Calculated properties

1. Ca3InP3 in Pnma, P_In defect, at the allowed chemical potentials that minimize its formation energy: r2SCAN with HSE06 band edges (remark: further charges may be stable) formation energy (EF = Eg/2) 1.91 eV
2. Mg3Au4Zn2 in C2/m: r2SCAN plasma frequency ωp 7.15 eV, Fermi velocity vF (rms) 11.2 ×10⁵ m/s, λ × ρ0 11.2 ×10⁻¹⁶ Ω m², ħω_p,min 6.64 eV, maximum Drude plasma frequency 7.55 eV, product of resistivity and electron mean free path along the most favourable axis 10.1 ×10⁻¹⁶ Ω m²
3. Hg2AsI2 in P-1, external pressure of 8 GPa: PET-MAD-S 1.6+D3(BJ) (machine-learned potential) lowest optical phonon frequency at Γ (imaginary shown as negative) 30.22 1/cm
4. InZr4N3 in P6_3/mmc: r2SCAN London magnetic penetration depth of the defect-free crystal (r2SCAN plus any SOC correction) 93 nm, r2SCAN superconducting coherence length in the clean limit, including any spin-orbit correction 1928 nm, λ⟨ω²⟩ (r2SCAN, with any SOC correction) 513 meV², α²F-weighted log-average phonon energy from r2SCAN, including any correction for SOC 27.6 meV
5. Co4As3P in Pm: r2SCAN + SOC spin contribution to the magnetization 0.15 T
6. GaAlTe3 in Cc: HSE06 + SOC thermopower of the undoped material at 600 K assuming DOS-proportional scattering -594 μV/K, thermopower of the undoped material at 900 K assuming DOS-proportional scattering -481 μV/K
7. Te2SO7 in Pmn2_1, O_i defect: HSE06 (1+/0) donor level above the valence band 1.32 eV, (1+/0) donor level below the conduction band 3.64 eV, (0/2-) transition level above the valence band 2.06 eV, (0/2-) transition level below the conduction band 2.90 eV
8. Mg9Si5 in P6_3/m, conduction electrons: HSE06 + SOC thermoelectric power at 600 K and a carrier density of 1e+18 cm⁻³ -84 μV/K, thermoelectric power at 600 K and a carrier density of 1e+19 cm⁻³ -236 μV/K, thermoelectric power at 600 K and a carrier density of 1e+20 cm⁻³ -180 μV/K, thermoelectric power at 600 K and a carrier density of 1e+21 cm⁻³ -58 μV/K
9. Ba2ZnSb2 in Cmc21: r2SCAN+rVV10 mean atomic volume 36.0 A^3/atom; vs experiment: Ba2ZnSb2 (Ibam): volume = 35.37 Å³/atom (200 K, diffraction)
10. BaSc2HfO6 in P4/mmm: PBEsol (remark: doubtful) orientationally averaged effective hole mass (harmonic average) 0.992 m₀
11. CaPb4Te5 in I4/mmm: HSE06 calculated Eg 1.42 eV
12. wurtzite AlN in P63mc, Hf on Al's site next to S on N's site: r2SCAN (2+/1+) double donor level above the valence band 3.26 eV, (1+/0) donor level above the valence band 4.06 eV
13. CaYAuSi3 in Fmmm: r2SCAN mean net atomic charge of Ca from Bader analysis 1.41 e, mean net atomic charge of Y from Bader analysis 1.69 e, mean net atomic charge of Au from Bader analysis -1.60 e, mean net atomic charge of Si from Bader analysis -0.50 e
14. CsCd(NO2)3 in R3: r2SCAN strongest infrared line wavenumber 1293 1/cm, intensity of the strongest IR band 1723 km/mol, total infrared intensity 3542 km/mol, ωLO,max 1400 1/cm
15. double perovskite Ba2CaOsO6, Mössbauer hyperfine parameters of 189Os: r2SCAN isomer shift δ at the Os site referred to the iridium-189 source -1.09 mm/s, quadrupole coupling eQV_zz at the Os site 0.00 mm/s
16. BaAl2Se4 in Cccm: PET-MAD-S 1.6 (machine-learned potential) mean atomic volume 29.2 A^3/atom
17. CsMg4SbAs2 in P4/mmm, (100) in-plane biaxial strain of +2%, no out-of-plane cell relaxation: PBEsol (remark: doubtful: two programs disagree under PBEsol) orientationally averaged effective hole mass (harmonic average) 0.421 m₀
18. CrNb3(PO4)6 in R3: r2SCAN+U √⟨u²⟩ per Cartesian component for Cr at 298 K 0.068 Å, √⟨u²⟩ per Cartesian component for Nb at 298 K 0.064 Å, √⟨u²⟩ per Cartesian component for P at 298 K 0.072 Å, √⟨u²⟩ per Cartesian component for O at 298 K 0.112 Å
19. MoAu5 in Cmmm, same cell size and shape as MoRh5: optB86b-vdW electronic density of states near the Fermi level (within about 0.2 eV) 0.943 states/eV per atom, spin polarisation near the Fermi level 1.60 %, maximum spin magnetic moment on a single atom 0.594 μ_B
20. Bi12SiO20 in I23, Eu on Bi's site: r2SCAN with HSE06 band edges zero-phonon line energy E_ZPL for capture of a hole by the defect with charge -1 2.37 eV, peak emission energy Eem for hole capture at charge -1 (if radiative) 1.78 eV
21. Zr8Te2S in C2/m: r2SCAN DOS at EF with SOC 0.62 per eV per atom
22. Hg3Bi4Sb2 in P-1: r2SCAN+rVV10 minimum Sb–Sb interatomic distance 2.91 Å, shortest Bi–Sb distance 2.97 Å, shortest Hg–Bi distance 3.02 Å, shortest Hg–Sb distance 3.11 Å
23. Li4Ga3Si3O12Br in P-43n: r2SCAN average electron effective mass 0.50 m₀
24. CaCu2GaAl in Imm2: r2SCAN volume-specific absorption cross-section σ_abs/V of a small sphere in H₂O (400–700 nm) 26 μm²/μm³, volume-specific absorption cross-section σ_abs/V of a small sphere in H₂O (700–1350 nm) 4.2 μm²/μm³
25. Y3ScO6 in Ia-3, conduction electrons: HSE06 + SOC thermoelectric power at room temperature and a carrier density of 1e+18 cm⁻³ -435 μV/K, thermoelectric power at room temperature and a carrier density of 1e+19 cm⁻³ -242 μV/K, thermoelectric power at room temperature and a carrier density of 1e+20 cm⁻³ -86 μV/K, thermoelectric power at room temperature and a carrier density of 1e+21 cm⁻³ -24 μV/K
26. WO2Cl2 in Pmc2_1, H_i defect: r2SCAN+rVV10 with HSE06 band edges (remark: further charges may be stable) (1+/0) donor level above the valence band 2.21 eV, (1+/0) donor level below the conduction band 0.99 eV
27. AgCd2GaO4 in I-42m, start: HSE06: G0W0@HSE06 minimum direct G0W0 band gap (HSE06 starting point) 1.89 eV, minimum direct gap minus fundamental gap (G0W0 on HSE06) 0.18 eV
28. ethylene glycol (C2H6O2), v_H defect, Wyck. 4a, frac. coords. 0.12 0.12 0.32: DD-RSH-CAM (1+/0) donor level above the valence band 5.35 eV, (1+/0) donor level below the conduction band 5.15 eV, (0/1-) acceptor level above the valence band 7.89 eV, (0/1-) acceptor level below the conduction band 2.60 eV
29. MgAlC in R-3m: r2SCAN+rVV10 reflectance at 450 nm 22 %, reflectance at 550 nm 27 %, reflectance at 633 nm 35 %, reflectance at 650 nm 37 %
30. substitutional Ga on Ge or Si sites at the Si0.5Ge0.5/Si(110) interface, 1.19×10¹⁴/cm²: HSE06 (remark: the alloy is an ordered stand-in) E_seg (from bulk Si) -0.29 eV, dopant energy at the interface relative to that in bulk Si0.5Ge0.5 0.04 eV, relative solute energy in bulk Si0.5Ge0.5 (solute in bulk Si taken as zero) -0.33 eV
31. Ra4UN4 in C2/m: r2SCAN+rVV10 magnetic moment at the U site 0.03 μ_B
32. ordered AuIn0.8Ga0.2 in P1: r2SCAN gallium electric field gradient (Vzz) 6.15 ×10²¹ V/m², EFG asymmetry (Ga) 0.39, Ga quadrupolar coupling magnitude 25.4 MHz, highest pure quadrupole resonance frequency of gallium 13.0 MHz